formula	symmetry	functional	mean linear CTE at 300 K [10⁻⁶/K]	mean αL (300–1000 K) [10⁻⁶/K]	coefficient of thermal expansion at 300 K in the full quasiharmonic approximation [10⁻⁶/K]	Gruneisen constant at 300 K	isochoric temperature derivative of pressure at 300 K [MPa/K]	ZPE-induced relative change in equilibrium volume [% of volume]	expt.
La3CoAlS7	P63	r2SCAN	9.7	10.2	10.1	0.99	1.6	0.43	-
double perovskite strontium aluminum tantalate	Fm-3m	r2SCAN	7.5	8.9	7.8	1.54	4.2	0.70	linear thermal expansion coefficient 9.7 10⁻⁶/K (300 K)
ilmenite-type magnesium metagermanate	R-3	r2SCAN	7.4	9.3	7.6	1.33	4.0	0.92	linear thermal expansion coefficient 7.77 10⁻⁶/K (333 K, X-ray powder diffraction)